Simulation summary

monoclinic CsBi5S8 in C2/m by r²SCAN's bands fitted to HSE06's (with spin-orbit coupling) => E_CBM − E_VBM of the bands used (HSE06+SOC) 1.10 eV
rhombohedral K4CdBi2 in R-3m by PET-OMat-S (machine-learned potential) => lowest optical phonon frequency at Γ (imaginary shown as negative) 19.93 cm⁻¹
cubic GdB6 (gadolinium hexaboride) in Pm-3m by DFT (r2SCAN) => spin contribution to the Gd magnetic moment 6.95 μB; vs lab value: ordered moment = 6.9 μB (for Gd, neutron diffraction)
tetragonal Rb3PdF5 in P4/mbm by DFT (r2SCAN) => rubidium 4p occupation number per atom 6.0, normalized first moment of the occupied Rb 4p projected density of states about the VBM -8.60 eV, palladium 4d occupation number per atom 8.4, normalized first moment of the occupied Pd 4d projected density of states about the VBM -1.11 eV, fluorine 2p occupation number per atom 5.7, normalized first moment of the occupied F 2p projected density of states about the VBM -2.77 eV
monoclinic Fe5Ga in C2/m, uniaxial [010] strain of +2.4% by DFT (r2SCAN) => volume 12 Å3/atom
tetragonal HgZnTe2 in I-42d by r²SCAN+rVV10 shifted to the HSE06 gap => refractive index extrapolated to infinite wavelength 3.07, ε_∞ 9.42, index of refraction at 589 nm 3.50, long-wavelength birefringence 0.050, double refraction for 589 nm light 0.079, energy at which direct absorption first reaches 1 per micrometre 1.11 eV
monoclinic Ag3VO4 (silver orthovanadate) in C2/c by r²SCAN+U => calculated min. direct gap 1.49 eV, calculated band gap including spin-orbit coupling 1.17 eV
orthorhombic Sc2CuAl in Amm2 by DFT (PBEsol) => lowest optical phonon frequency at Γ (imaginary shown as negative) 131.6 cm⁻¹
orthorhombic HfNb11 in Cmmm by DFT (r2SCAN) => interband contribution to ε_2 at 0.5 eV 121, interband contribution to ε_2 at 0.75 eV 37, interband contribution to ε_2 at 1 eV 21, interband contribution to ε_2 at 1.25 eV 18, interband contribution to ε_2 at 1.5 eV 16, interband contribution to ε_2 at 2 eV 14
tetragonal CePdCuGe2 in I-4m2 by DFT (r2SCAN) => cerium 5d occupation number per atom 2.2, band center ε_5d − E_F of occupied Ce states -2.54 eV, cerium 4f occupation number per atom 1.1, band center ε_4f − E_F of occupied Ce states -0.43 eV, palladium 4d occupation number per atom 9.3, band center ε_4d − E_F of occupied Pd states -3.54 eV
cubic Cs2LiSbBr6 in Fm-3m by DFT (r2SCAN) => volume 34 Å3/atom
orthorhombic HgNiMn2O6 (001) surface in Cmcm by r²SCAN+U => surface energy per unit area 0.8 J/m^2
Mo3Al2C(100)/Fe2B(001) interface by r²SCAN+rVV10 => work of separation 4.43 J/m^2, shortest film–substrate distance 1.57 Å, ΔΦ (Mo3Al2C relative to Fe2B) -1.13 eV
tetragonal Ir3InAl2 in P4/mmm by DFT (PBEsol) (remark: doubtful) => N(E) within ~0.4 eV of E_F 0.254 states/eV per atom
Al3Sc(111)/WO3(010) by r²SCAN+rVV10 (remark: this method failed its lab check) => work of separation 1.67 J/m^2, work of adhesion (capped at twice the metal surface energy) 1.67 J/m^2, Young contact angle θ_Y 83 deg
BaMo2O2(P2O7)2 in P21/c, at 300 K by r²SCAN+U => constant-volume heat capacity 2.03 MJ/(m³ K)
monoclinic Sc2S3 (scandium(III) sulfide) in C2/m by r²SCAN with spin–orbit coupling => Seebeck coefficient α (undoped, direction of maximum σ, T = 600 K) -335 uV/K, Seebeck coefficient α (undoped, direction of maximum σ, T = 900 K) -286 uV/K, intrinsic S at T = 600 K along the principal axis with the second-largest σ -378 uV/K, intrinsic S at T = 900 K along the principal axis with the second-largest σ -192 uV/K, Seebeck coefficient S of the undoped material at 600 K along the principal axis of lowest conductivity -133 uV/K, Seebeck coefficient S of the undoped material at 900 K along the principal axis of lowest conductivity -97 uV/K
tetragonal SrRhNiBiSb in P4/nmm, shear strain of +4.5% between the [100] and [001] directions by DFT (r2SCAN) (remark: doubtful) => E_strain 4.356 meV atom⁻¹
tetragonal LiCuO in I4_1/acd by DFT (r2SCAN) => density 4.35 g cm⁻³, energy above the convex hull of competing phases 47 meV atom⁻¹
hexagonal K6ZnS4 in P6_3mc by r²SCAN+rVV10 => V_zz(Zn) 0.152 ×10²¹ V/m², Zn-site field-gradient asymmetry parameter 0.00, Zn NQCC (absolute value) 0.449 MHz, highest Zn NQR frequency 0.135 MHz
rhombohedral MgZn7O8 in R3m, V(O)^0 (site 2 of 8), 48-atom cell, μ_i = μ_i(pure element) by MACE-MPA-0 (machine-learned potential) => formation enthalpy 4.2 eV
orthorhombic CaSeO4 (calcium selenate) in Cmce, electron carriers by HSE06 with spin–orbit coupling => Seebeck coefficient (1e+18 cm⁻³ doping, 600 K) -505 uV/K, Seebeck coefficient (1e+19 cm⁻³ doping, 600 K) -310 uV/K, Seebeck coefficient (1e+20 cm⁻³ doping, 600 K) -134 uV/K
rhombohedral La2PtP in R-3m by r²SCAN+rVV10 => real part of the dielectric function at 633 nm 12, Im(ε) at 633 nm 7.7
hexagonal Sc2NiAl3 in P6_3/mmc by DFT (r2SCAN) => ΔE_f -0.6 eV/atom
C54 titanium digermanide by DFT (r2SCAN) => ΔE_f -0.4 eV/atom
Ti2CuAl5 in P4/mmm by PET-OMAD-S (machine-learned potential) => Voigt–Reuss–Hill shear modulus 65.71 GPa, VRH Young's modulus 162.4 GPa, c11 160.7 GPa, c12 92.41 GPa, c13 61.33 GPa, c33 172.2 GPa
C2/m CoGe(100) on P42/mnm FeF2(101) by r²SCAN+rVV10 with HSE06 band edges (remark: this method failed a lab check: a barrier's change between two metals on one substrate) => n-SBH 2.11 eV, p-SBH 1.60 eV
monoclinic K3La2TbS6 in C2/m by DFT (PBEsol) => magnetization M 0.5 μB/atom
orthorhombic HgP2 in Pna2_1 by DFT (PBEsol) => lowest optical phonon frequency at Γ (imaginary shown as negative) 41.73 cm⁻¹, relative permittivity ε_r (electronic contribution, averaged over directions) 13.23, average κ_L at room temperature 2.897 W m-1 K-1, direction-averaged lattice contribution to the thermal conductivity at room temperature with every element isotopically pure 2.911 W m-1 K-1, directionally averaged long-wavelength refractive index 3.637
tetragonal CsRbSrF4 in I4mm by DFT (r2SCAN) => mean Bader basin volume V_Bader of Cs 37.0 Å3, mean Bader basin volume V_Bader of Rb 28.8 Å3, mean Bader basin volume V_Bader of Sr 16.1 Å3, mean Bader basin volume V_Bader of F 18.8 Å3
LiAc2NpS6 in P21/c by DFT (r2SCAN) => calculated bandgap energy 1.0 eV
rhombohedral TaRu3 (0001) surface in R-3m, 8.8 Å thick by DFT (PBEsol) => N(E) within ~0.2 eV of E_F 0.899 states/eV per atom